BeMg3Al8O16 (taaffeite, P63mc, Z = 2, single crystal) by measurement -> unit cell volume 513.7 Å³, or 9.17 Å³ per atom
HgGa2Se4 (I-4, 14 atoms per cell, X-ray diffraction) by measurement -> unit cell volume 350.9 Å³, or 25.06 Å³ per atom
Al5C3N (P63mc, 18 atoms per cell, diffraction) by measurement -> unit cell volume 200.8 Å³, or 11.15 Å³ per atom
Cu2CdSnS4 (stannite, I-42m, 16 atoms per cell, 300 K) by measurement -> unit cell volume 338.1 Å³, or 21.13 Å³ per atom